With DFT-HSE06, we obtain for hexagonal BAs (space group #187) a calculated direct band gap of 1.043 eV. When BAs (F-43m) is measured, the smallest direct gap is 4.12 eV (298 K, ellipsometry). With DFT-HSE06, we obtain for rhombohedral TlBiS2 (space group #166) a calculated direct band gap of 0.666 eV. In experiments on TlBiS2 (R-3m), the band gap is 0.4 eV. With DFT-PBEsol, we obtain for a 2D sheet of InSe (+1% biaxial strain in its plane) a calculated direct band gap of 2.063 eV. Calculations on tetragonal HfO2 (space group #137) with PW91 yield a calculated direct band gap of 4.742 eV. Experiment gives HfO2 (monoclinic, P21/c) a smallest direct gap of 5.61 eV (powder, 300 K, diffuse reflectance). Calculations on monoclinic ordered Mg0.5Zn0.5S0.25Te0.75 (space group #6) (+0.8% biaxial strain in the (001) plane) with PBE+D3(BJ) yield a calculated direct band gap of 0.581 eV. Calculations on wurtzite AlN (space group P63mc) (-1% biaxial strain in the (0001) plane) with PBEsol+D3(BJ) yield a calculated direct band gap of 4.390 eV. As measured, unstrained AlN (2H, P63mc) has a band gap of 6.2 eV (direct). Calculations on Al2NP (space group R3m) (+1% uniaxial strain along [1-100]) with mBJ yield a calculated direct band gap of 0.353 eV. Calculations on a sheet of WSeTe (two layers, parallel, Se over a hollow) with HSE03 yield a calculated direct band gap of 0.948 eV. Calculations on antifluorite Na2O with GW (G₀W₀@PBEsol) yield a calculated direct band gap of 3.751 eV. With DFT-PBEsol, we obtain for Sc4InN5 (space group Immm) (+3% biaxial strain in the (001) plane, other dimensions held) a calculated direct band gap of 0.833 eV. Calculations on the (110) surface of zinc-blende ZnS (space group F-43m) (11.4 Å film) with DFT (LDA) yield a calculated direct band gap of 2.261 eV. In the lab, ZnS (sphalerite, F-43m) shows a band gap of 3.8 eV (p-type). With DFT-r2SCAN, we obtain for rhombohedral ordered K0.5Li0.5TaO3 (space group #155) a calculated direct band gap of 2.705 eV. Calculations on hexagonal LiNbO3 (space group #173) with PBE0@PBE yield a calculated direct band gap of 5.895 eV. As measured, LiNbO3 (R3c) has a smallest direct gap of 4.12 eV (optical absorption). With SCAN, we obtain for Sr2InTaO6 (space group C2/m) a calculated direct band gap of 4.240 eV. When Sr2InTaO6 (P21/c) is measured, the band gap is 3.84 eV (powder, diffuse reflectance). With optB86b-vdW, we obtain for tetragonal BeMoO4 (space group #82) a calculated direct band gap of 4.257 eV. Calculations on 1T-HfS2 (space group P-3m1) with PBE0@PBE yield a calculated direct band gap of 3.581 eV. With HSE06@PBE, we obtain for a (10-10) slab of B4 MgSe (18.3 Å film) a calculated direct band gap of 3.532 eV. Experimentally, bulk MgSe (zincblende, F-43m) has a band gap of 4.0 eV. With DFT-PBEsol, we obtain for alpha-GeTe (at 3 GPa) a calculated direct band gap of 0.256 eV. With MS2, we obtain for zinc blende ZnSe a calculated direct band gap of 1.683 eV. When it is measured, the band gap is 2.58 eV (298 K, direct). Calculations on rhombohedral InS (space group #160) with PBE+D3(BJ) yield a calculated direct band gap of 0.725 eV. In experiments on InS (orthorhombic, Pnnm), the smallest direct gap is 2.58 eV (single crystal, 10 K, optical absorption). Calculations on tetragonal LuVSe4 (space group #141) with PBE0 yield a calculated direct band gap of 1.798 eV. Calculations on cuprite Cu2O (+1% biaxial strain in the (001) plane) with DFT-PBEsol yield a calculated direct band gap of 0.499 eV. When unstrained Cu2O (cuprite, Pn-3m) is measured, the band gap is 2.17 eV. With HSE06@PBE, we obtain for cubic perovskite CsCdF3 (+2% biaxial strain in the (001) plane, other dimensions held) a calculated direct band gap of 6.359 eV. Calculations on half-Heusler YNiBi with DFT-HSE06 yield a calculated direct band gap of 1.448 eV.